rhombohedral AlAuCu2Sc4 [R-3m] | DFT-r2SCAN | spectral reflectance R(λ) at 450 nm 42 % | spectral reflectance R(λ) at 550 nm 44 % | spectral reflectance R(λ) at 633 nm 47 % | spectral reflectance R(λ) at 650 nm 48 %
low quartz (silicon(IV) oxide), silicon–oxygen divacancy | DFT-HSE06 (remark: v_O–v_Si(-2) may not be converged) | (2−/−) double acceptor level above the valence band 3.99 eV | (2−/−) double acceptor level below the conduction band 3.80 eV
tetragonal CuGaIn [P4/nmm] | DFT-r2SCAN | NN Cu–Ga separation 2.52 angstrom | NN Cu–In separation 2.72 angstrom
Ca3GeO4Cl2 [Pnma] | DFT-r2SCAN | b-axis hole mass mh,b 1.5 m0 | mh* along c 2.9 m0 | effective mass of holes in the a direction 4.3 m0
orthorhombic CaSc2O4(001) covered by monoclinic HfSe3(001) | r2SCAN+rVV10 | interfacial work of separation 0.423 J/m2 | minimum interfacial distance 2.78 angstrom | interface dipole barrier -0.208 eV
vertical MoSeS/SnS2 heterostructure of monolayers | HSE06 with r2SCAN's spin-orbit shift | calculated bandgap of SnS2 2.46 eV | calculated bandgap of MoSeS 1.94 eV
orthorhombic Au3Cu4Pd4 [Immm] | DFT-r2SCAN | NN Pd–Cu separation 2.54 angstrom | NN Cu–Au separation 2.70 angstrom | NN Pd–Au separation 2.74 angstrom
tetragonal MoO8Pb2W [I-4] | DFT-PBEsol | hole effective mass mh* harmonically averaged over directions 1.360 m0
monoclinic AuBa2GaN [P21/m] | DFT-HSE06 | calculated band gap including spin-orbit coupling 0.00 eV
monoclinic Ce3N6NdY2 [C2/m] | DFT-HSE06 (remark: 4f levels left out) | calculated E_gap 0.00 eV
sillimanite (Al2O5Si) [Pnma], substitutional As on the Si site, 1-in-4 replacement | DFT-HSE06 | calculated largest Eg near the Fermi energy 2.530 eV | calculated E_LUMO − E_HOMO 1.794 eV | M_tot per cell 1 μB | maximum atom-resolved spin moment 0.205 μB [observed: undoped Al2O5Si (Pnma): band gap = 9.1 eV (single crystal, XPS valence edge plus core-level electron energy loss onset)]
tetragonal GaIr2Sc3 [P4/mmm] | DFT-r2SCAN | volume per atom 17.2 A^3/atom
LiSrCuO2 [P2/c] | DFT-r2SCAN | calculated E_gap 2.51 eV
tetragonal gadolinium orthovanadate (GdVO4) [I41/amd] | DFT-r2SCAN | n(Gd 5d) per atom summed over filled states 1.1 | centroid of the occupied Gd 5d PDOS (E_VBM = 0) -2.50 eV | n(Gd 4f) per atom summed over filled states 7.1 | centroid of the occupied Gd 4f PDOS (E_VBM = 0) -1.90 eV | n(V 3d) per atom summed over filled states 2.9 | centroid of the occupied V 3d PDOS (E_VBM = 0) -2.95 eV
NaTl3U2S6 [C2/m] | r2SCAN+rVV10 | partial DOS of Tl 6s states at EF per eV and Tl atom 0.003 | partial DOS of Tl 6p states at EF per eV and Tl atom 0.025 | partial DOS of U 6d states at EF per eV and U atom 0.11 | partial DOS of U 5f states at EF per eV and U atom 1.61 | partial DOS of S 3p states at EF per eV and S atom 0.047
hexagonal Re2Sc [P63/mmc] | r2SCAN with the coupling to phonons | r2SCAN Sommerfeld coefficient 7.60 mJ/(mol K²)